First-principles data

r2SCAN+rVV10 gives the (010) surface of Ba2GdCl7 (space group P21/c) (ending in Cl over Ba, from the bulk band edges) a surface ionization energy of 7.1 eV.
DFT (PBEsol) predicts that a (10-11) slab of rhombohedral CaSnO<sub>3</sub> (calcium tin oxide) (space group R-3, #148) (film thickness 13.6 Å) has a surface ionization energy of 5.1 eV. Experiment gives CaSnO3 (Pnma) a surface ionisation energy of 8.305 eV (film, 12 nm, in situ UPS).